{"formula": "Re6AlGe", "sg": "Pm-3", "xc": "HISS", "Poisson's ratio (Hill average)": 0.345, "longitudinal speed of sound in a polycrystal [km/s]": 5.340, "transverse speed of sound in a polycrystal [km/s]": 2.598, "elastic Debye temperature [K]": 358.1}
{"formula": "half-Heusler BiPtLu", "xc": "r²SCAN", "Poisson's ratio (Hill average)": 0.309, "longitudinal speed of sound in a polycrystal [km/s]": 3.526, "transverse speed of sound in a polycrystal [km/s]": 1.854, "elastic Debye temperature [K]": 213.2, "lab value": "Debye temperature 190 K (cubic half-Heusler, calorimetric, specific heat)"}